Simulation summary

VPd₃ in #221 / r2SCAN / cell volume per atom: 14.6 Å3/atom; vs observed: VPd3 (I4/mmm): volume = 14.34 Å³/atom (diffraction)
AgSnSb₂Te₅ in #156 / r2SCAN+rVV10 / cell volume per atom: 29.9 Å3/atom
D022-TiGa₃, biaxial ε∥ = +0.5%, (001) plane / rev-vdW-DF2 / cell volume per atom: 15.7 Å3/atom; vs observed: unstrained TiGa3 (I4/mmm): volume = 15.75 Å³/atom (diffraction)
ZrOs2 in P63/mmc / PBEsol / cell volume per atom: 16.5 Å3/atom; vs observed: volume = 16.57 Å³/atom (diffraction)
NaZrS₂ in #166 / r2SCAN+rVV10 / cell volume per atom: 19.5 Å3/atom
Lu₂Y₃In₃ in #193 / r2SCAN / cell volume per atom: 28.2 Å3/atom
SiC in #55 / PBE / cell volume per atom: 10.7 Å3/atom; vs observed: SiC (R3m): volume = 10.36 Å³/atom (diffraction)
ordered Hg₀.₅Zn₀.₅Se₀.₂₅Te₀.₇₅ in #160 / PBE / cell volume per atom: 31.6 Å3/atom
Hf3ZnB4 in P-6m2 / r2SCAN / cell volume per atom: 12.3 Å3/atom
Th₃NpO₈ in #166 / r2SCAN / cell volume per atom: 14.3 Å3/atom
LaAu2Ge2 in I4/mmm / r2SCAN / cell volume per atom: 20.9 Å3/atom
CaHfN₂ in #129 / r2SCAN / cell volume per atom: 15.7 Å3/atom
ZrNiPd₂ in #123 / PBEsol / cell volume per atom: 14.7 Å3/atom
Zn₂PBr in #33 / r2SCAN / cell volume per atom: 23.5 Å3/atom
InBPSb in #160, biaxial ε∥ = -1.5%, (0001) plane / optB88-vdW / cell volume per atom: 22.4 Å3/atom
RbScHfO₄ in #12 / HSE06 / cell volume per atom: 15.1 Å3/atom